Calculated properties

We ran r2SCAN on a random alloy of WFeB (I4/mcm, no. 140) (remark: The cell didn't keep the structure that is given, since the atoms of one kind of site moved 0.18 Å together, so its values are those of a distorted form) and found that its mean magnitude of m_s(Fe) inside atomic spheres is 2.45 Bohr magnetons.

When orthorhombic Al2B3As3Sb2 (Imm2, no. 44) is calculated with MACE-MPA-0 (machine-learned potential) (remark: doubtful: it relaxed to a cell whose proportions differ from the given one's by over 8%), the lowest optical-branch frequency at the BZ center (negative for an imaginary mode) is 40.87 cm⁻¹.

We ran r2SCAN on monoclinic SrMoON2 (P21/c, no. 14) and found that its electron mass 3° off the c-axis is 0.58 m_e, its m_n* at 3° to the bc-plane normal is 0.64 m_e and its conduction-band effective mass along b is 17 m_e.

We ran r2SCAN on hexagonal ScZrGa (P63/mmc, no. 194) and found that its R(450 nm) is 47 %, its R(550 nm) is 45 %, its R(633 nm) is 50 % and its R(650 nm) is 50 %.

When Ti5Co6Cu (Immm) (-1.5% uniaxial strain along [001]) is calculated with EAM (force field) (remark: doubtful: it relaxed to a cell whose proportions differ from the given one's by over 8%), the total energy per atom referenced to zero strain is 0.581 meV per atom and the applied uniaxial stress (σ > 0 for tension) is -0.946 GPa.

We ran HSE06 on CdZn3S4 (P-43m) and found that its calculated smallest valence-to-conduction band separation at the same k-point is 2.94 eV and its calculated band gap with SOC is 2.92 eV. In the lab, Cd0.25Zn0.75S (alloy, P63mc) shows a band gap of 3.2 eV (film, optical absorption).

When ZnAl4As4Se (R3m) is calculated with r2SCAN, the ab-plane effective electron mass is 0.32 m_e and the m_e* along c is 0.49 m_e.

When Y7Mg2Co2 (Imm2) is calculated with r2SCAN, the compression modulus is 44 GPa.

We ran BLYP on trigonal CsYMnCl6 (P312, no. 149) and found that its total magnetic moment per atom is 0.56 μB per atom.

We ran r²SCAN with HSE06 band edges on Co on In's site in wolframite-type InVO4 (P2/c) (remark: further charges may be stable) and found that its zero-phonon line energy E_ZPL for capture of a hole by the defect with charge -1 is 1.78 eV, its lattice relaxation energy for hole capture by the -1 charge state is 0.54 eV, its mean phonon energy of the q → q + 1 hole-capture transition with q = -1 is 66 meV, its lower-bound estimate of the Huang–Rhys parameter S for hole trapping in charge state -1 is 8.3 and its emission peak energy for radiative hole capture in charge state -1 is 1.24 eV.

When trigonal rubidium gadolinium bis(molybdate) (P-3m1, no. 164) is calculated with r2SCAN, the E_hull is 38 meV per atom, the cohesive energy (E_coh) is 5.81 eV/atom and the density is 3.85 g cm⁻³.

We ran r2SCAN on monoclinic Ta12O29 (C2/m, no. 12) and found that its volume is 13.9 A^3/atom.